Q: What does r2SCAN+rVV10 give for AgBrF4 [C2/m, monoclinic]?
A: The magnetic moment is 0.00 μB/atom.

Task: estimate the revPBE result for rock-salt TaC [Fm-3m].
Answer: volume 11.4 Å³/atom
As measured, it has a volume of 11.04 Å³/atom (diffraction).

Q: What does r2SCAN+D3(BJ) give for a sheet of InGaTe2 (remark: doubtful)?
A: The electron affinity is 3.80 eV.

Q: What does r2SCAN meta-GGA give for BaSrCa2 [P4mm]?
A: The density is 2.44 g/cm³.

Task: estimate the r2SCAN+rVV10 result for Cs4HgTe2I2 [I4/mmm, tetragonal].
Answer: magnetic moment 0.00 μB/atom

Task: estimate the DFT (PBEsol) result for AlNbCO [P3m1, trigonal].
Answer: formation energy -0.88 eV/atom

Task: estimate the PET-OMat-S+D3(BJ) (machine-learned potential) result for a sheet of InGaSe2 [C2/m] (2 layers).
Answer: cleavage energy 0.41 J/m2

Q: What does HSE06 hybrid DFT give for lithium lutetium tungsten oxide (LiLuWO5) [P21/c, monoclinic]?
A: The theoretical least direct gap is 5.44 eV and the density is 7.53 g/cm³.

Task: estimate the r2SCAN+rVV10 result for SrCuSbOS2 [P21/m, monoclinic].
Answer: density 5.17 g/cm³, energy above competing phases -14 meV/atom and cohesive energy 4.37 eV/atom

Task: estimate the PBEsol, Reuss's bound at 300 K result for rubidium sodium oxide (RbNaO) [P4/nmm, tetragonal].
Answer: Reuss bulk modulus at 300 K by PBEsol 32 GPa

Q: What does DFT (PBEsol) give for Ag4TeSe3S4 [P1]?
A: The formation energy is 0.02 eV/atom.

Q: What does HSE06 hybrid DFT give for Mg2PCl [I-42d, tetragonal]?
A: The theoretical band gap is 2.67 eV.